At the DFT (PBEsol) level, Ba4SeS3 in Pm-3m shows a direction-averaged optical dielectric constant of 5.135, a mean linear expansion coefficient α at 300 K of 13.60 ppm/°C, an average Grüneisen parameter at 300 K of 1.493, an isobaric heat capacity Cp at T = 300 K of 196.80 J/(mol K), a third-law entropy at 298.15 K of 328.40 J/(mol K) and a static refractive index n(0) averaged over directions of 2.266.
At the DFT (PBEsol) level, BaSr3S4 in Pm-3m, #221 shows a direction-averaged optical dielectric constant of 4.897, a mean linear expansion coefficient α at 300 K of 13.55 ppm/°C, an average Grüneisen parameter at 300 K of 1.480, an isobaric heat capacity Cp at T = 300 K of 193.68 J/(mol K), a third-law entropy at 298.15 K of 286.72 J/(mol K) and a static refractive index n(0) averaged over directions of 2.213.
At the DFT (PBEsol) level, Cu3AlGa2O6 in C2/m, #12 shows a direction-averaged optical dielectric constant of 5.829, a mean linear expansion coefficient α at 300 K of 6.524 ppm/°C, an average Grüneisen parameter at 300 K of 1.076, an isobaric heat capacity Cp at T = 300 K of 228.2 J/(mol K), a third-law entropy at 298.15 K of 232.9 J/(mol K) and a static refractive index n(0) averaged over directions of 2.414.
At the DFT (PBEsol) level, BaSr3N2Br2 in Pm, #6 shows a direction-averaged optical dielectric constant of 5.294, a mean linear expansion coefficient α at 300 K of 16.55 ppm/°C, an average Grüneisen parameter at 300 K of 1.523, an isobaric heat capacity Cp at T = 300 K of 192.72 J/(mol K), a third-law entropy at 298.15 K of 300.72 J/(mol K) and a static refractive index n(0) averaged over directions of 2.301.
At the DFT (PBE) level, Rb4ICl3 in Pm-3m, #221 shows a direction-averaged optical dielectric constant of 2.378, a mean linear expansion coefficient α at 300 K of 51.52 ppm/°C, an average Grüneisen parameter at 300 K of 1.941, an isobaric heat capacity Cp at T = 300 K of 215.20 J/(mol K), a third-law entropy at 298.15 K of 436.88 J/(mol K) and a static refractive index n(0) averaged over directions of 1.542.
At the DFT (PBEsol) level, Na3Sc2InS6 in C2/m, #12 shows a direction-averaged optical dielectric constant of 6.290, a mean linear expansion coefficient α at 300 K of 17.10 ppm/°C, an average Grüneisen parameter at 300 K of 1.432, an isobaric heat capacity Cp at T = 300 K of 282.8 J/(mol K), a third-law entropy at 298.15 K of 357.1 J/(mol K) and a static refractive index n(0) averaged over directions of 2.508.
According to DFT (PBEsol), Cd3PbF8 in Pm-3m, #221 has a direction-averaged optical dielectric constant of 3.123, a mean linear expansion coefficient α at 300 K of 20.20 ppm/°C, an average Grüneisen parameter at 300 K of 2.244, an isobaric heat capacity Cp at T = 300 K of 284.6 J/(mol K), a third-law entropy at 298.15 K of 362.9 J/(mol K) and a static refractive index n(0) averaged over directions of 1.767.
At the DFT (PBEsol) level, Cu3Al2RhO6 in C2/m, #12 shows a direction-averaged optical dielectric constant of 7.140, a mean linear expansion coefficient α at 300 K of 5.553 ppm/°C, an average Grüneisen parameter at 300 K of 0.995, an isobaric heat capacity Cp at T = 300 K of 217.8 J/(mol K), a third-law entropy at 298.15 K of 211.0 J/(mol K) and a static refractive index n(0) averaged over directions of 2.672.
According to DFT (PBEsol), KNa3O2 in Pn-3m has a direction-averaged optical dielectric constant of 3.357, a mean linear expansion coefficient α at 300 K of 33.05 ppm/°C, an average Grüneisen parameter at 300 K of 1.774, an isobaric heat capacity Cp at T = 300 K of 144.54 J/(mol K), a third-law entropy at 298.15 K of 178.38 J/(mol K) and a static refractive index n(0) averaged over directions of 1.832.
According to DFT (PBEsol), Lu2VPO8 in I-4m2, #119 has a direction-averaged optical dielectric constant of 3.973, a mean linear expansion coefficient α at 300 K of 4.141 ppm/°C, a linear thermal expansivity normal to the c-axis at 300 K of 2.867 ppm/°C, a c-axis coefficient of thermal expansion (CTE) at 300 K of 6.689 ppm/°C, an average Grüneisen parameter at 300 K of 0.749 and an isobaric heat capacity Cp at T = 300 K of 213.5 J/(mol K).
According to DFT (PBEsol), K2Li2TeS in Imma, #74 has a direction-averaged optical dielectric constant of 4.195, a mean linear expansion coefficient α at 300 K of 32.35 ppm/°C, an average Grüneisen parameter at 300 K of 1.404, an isobaric heat capacity Cp at T = 300 K of 144.12 J/(mol K), a third-law entropy at 298.15 K of 208.26 J/(mol K) and a static refractive index n(0) averaged over directions of 2.048.
At the DFT (PBEsol) level, YLuV2O8 in I-4m2, #119 shows a direction-averaged optical dielectric constant of 4.409, a mean linear expansion coefficient α at 300 K of 3.889 ppm/°C, an average Grüneisen parameter at 300 K of 0.687, an isobaric heat capacity Cp at T = 300 K of 224.0 J/(mol K), a third-law entropy at 298.15 K of 238.1 J/(mol K) and a static refractive index n(0) averaged over directions of 2.100.
According to DFT (PBEsol), K8Te3Se in Pm-3m, #221 has a direction-averaged optical dielectric constant of 3.507, a mean linear expansion coefficient α at 300 K of 27.94 ppm/°C, an average Grüneisen parameter at 300 K of 1.305, an isobaric heat capacity Cp at T = 300 K of 303.7 J/(mol K), a third-law entropy at 298.15 K of 567.8 J/(mol K) and a static refractive index n(0) averaged over directions of 1.873.
At the DFT (PBEsol) level, alpha-CsCl in Pm-3m (at 1.5 GPa) shows a direction-averaged optical dielectric constant of 3.115, a mean linear expansion coefficient α at 300 K of 32.54 ppm/°C, an average Grüneisen parameter at 300 K of 2.001, an isobaric heat capacity Cp at T = 300 K of 51.80 J/(mol K), a third-law entropy at 298.15 K of 94.90 J/(mol K) and a static refractive index n(0) averaged over directions of 1.765. As measured, CsCl (B2, Pm-3m) at ambient pressure has a linear thermal expansion coefficient of 49.5 10⁻⁶/K (303 to 348 K). As measured, CsCl (CsCl structure, Pm-3m) at ambient pressure has a Grüneisen parameter of 1.98 (low-temperature limit (T to 0 K)). As measured, CsCl (CsCl type, Pm-3m) at ambient pressure has a heat capacity of 52.5 J/(mol K) (293 K) and a standard entropy of 100 J/(mol K) (298 K). As measured, CsCl (Pm-3m) at ambient pressure has an electronic permittivity of 2.62 and a refractive index of 1.64 (at 589.3 nm).
According to DFT (PBEsol), Sr4TeSe3 in Pm-3m, #221 has a direction-averaged optical dielectric constant of 5.644, a mean linear expansion coefficient α at 300 K of 15.34 ppm/°C, an average Grüneisen parameter at 300 K of 1.516, an isobaric heat capacity Cp at T = 300 K of 198.64 J/(mol K), a third-law entropy at 298.15 K of 339.84 J/(mol K) and a static refractive index n(0) averaged over directions of 2.376.
According to DFT (PBEsol), K8TeSe3 in Pm-3m, #221 has a direction-averaged optical dielectric constant of 3.418, a mean linear expansion coefficient α at 300 K of 27.93 ppm/°C, an average Grüneisen parameter at 300 K of 1.318, an isobaric heat capacity Cp at T = 300 K of 303.0 J/(mol K), a third-law entropy at 298.15 K of 545.0 J/(mol K) and a static refractive index n(0) averaged over directions of 1.849.
According to DFT (PBEsol), Sn3SiC4 in P-43m, #215 has a direction-averaged optical dielectric constant of 9.267, a mean linear expansion coefficient α at 300 K of 3.702 ppm/°C, an average Grüneisen parameter at 300 K of 0.848, an isobaric heat capacity Cp at T = 300 K of 139.84 J/(mol K), a third-law entropy at 298.15 K of 137.44 J/(mol K) and a static refractive index n(0) averaged over directions of 3.044.
At the DFT (PBEsol) level, K4Li4Te3S in I4mm, #107 shows a direction-averaged optical dielectric constant of 4.406, a mean linear expansion coefficient α at 300 K of 31.50 ppm/°C, an average Grüneisen parameter at 300 K of 1.381, an isobaric heat capacity Cp at T = 300 K of 290.3 J/(mol K), a third-law entropy at 298.15 K of 437.9 J/(mol K) and a static refractive index n(0) averaged over directions of 2.099.
According to DFT (PBEsol), CdAlInSe4 in I-4 has a direction-averaged optical dielectric constant of 7.340, a mean linear expansion coefficient α at 300 K of 9.018 ppm/°C, an average Grüneisen parameter at 300 K of 0.610, an isobaric heat capacity Cp at T = 300 K of 165.06 J/(mol K), a third-law entropy at 298.15 K of 267.12 J/(mol K) and a static refractive index n(0) averaged over directions of 2.709.
At the DFT (PBEsol) level, Li2AlGaTe4 in I-4, #82 shows a direction-averaged optical dielectric constant of 6.936, a mean linear expansion coefficient α at 300 K of 8.983 ppm/°C, an average Grüneisen parameter at 300 K of 0.616, an isobaric heat capacity Cp at T = 300 K of 184.80 J/(mol K), a third-law entropy at 298.15 K of 296.56 J/(mol K) and a static refractive index n(0) averaged over directions of 2.634.
According to DFT (PBEsol), Be3HgS4 in P-43m, #215 has a direction-averaged optical dielectric constant of 6.463, a mean linear expansion coefficient α at 300 K of 6.731 ppm/°C, an average Grüneisen parameter at 300 K of 0.869, an isobaric heat capacity Cp at T = 300 K of 161.60 J/(mol K), a third-law entropy at 298.15 K of 176.80 J/(mol K) and a static refractive index n(0) averaged over directions of 2.542.
According to DFT (PBEsol), MgCdGe2O6 in R3, #146 has a direction-averaged optical dielectric constant of 4.113, a mean linear expansion coefficient α at 300 K of 7.888 ppm/°C, an average Grüneisen parameter at 300 K of 1.312, an isobaric heat capacity Cp at T = 300 K of 188.2 J/(mol K), a third-law entropy at 298.15 K of 171.4 J/(mol K) and a static refractive index n(0) averaged over directions of 2.028.
According to DFT (PBEsol), CsK3Br4 in Pm-3m, #221 has a direction-averaged optical dielectric constant of 2.614, a mean linear expansion coefficient α at 300 K of 41.97 ppm/°C, an average Grüneisen parameter at 300 K of 1.713, an isobaric heat capacity Cp at T = 300 K of 209.92 J/(mol K), a third-law entropy at 298.15 K of 422.08 J/(mol K) and a static refractive index n(0) averaged over directions of 1.617.
At the DFT (PBEsol) level, Mg4TeSe3 in Cm shows a direction-averaged optical dielectric constant of 5.010, a mean linear expansion coefficient α at 300 K of 3.675 ppm/°C, an average Grüneisen parameter at 300 K of 0.352, an isobaric heat capacity Cp at T = 300 K of 185.44 J/(mol K), a third-law entropy at 298.15 K of 280.24 J/(mol K) and a static refractive index n(0) averaged over directions of 2.238.
At the DFT-LDA level, cubic LiI shows a direction-averaged optical dielectric constant of 4.492, a mean linear expansion coefficient α at 300 K of 41.62 ppm/°C, an average Grüneisen parameter at 300 K of 2.004, an isobaric heat capacity Cp at T = 300 K of 51.18 J/(mol K), a third-law entropy at 298.15 K of 80.54 J/(mol K) and a static refractive index n(0) averaged over directions of 2.119. As measured, it has an electronic permittivity of 3.8, a linear thermal expansion coefficient of 56 10⁻⁶/K (273 to 350 K), a Grüneisen parameter of 2.22 (298.15 K, thermodynamic), a heat capacity of 50.28 J/(mol K) (298.15 K), a standard entropy of 85.77 J/(mol K) (298.15 K) and a refractive index of 1.955 (NaCl type, at 589 nm, 291 K).
At the DFT (PBEsol) level, Mg3ZnSe4 in Cm, #8 shows a direction-averaged optical dielectric constant of 5.303, a mean linear expansion coefficient α at 300 K of 4.281 ppm/°C, an average Grüneisen parameter at 300 K of 0.433, an isobaric heat capacity Cp at T = 300 K of 185.52 J/(mol K), a third-law entropy at 298.15 K of 275.68 J/(mol K) and a static refractive index n(0) averaged over directions of 2.303.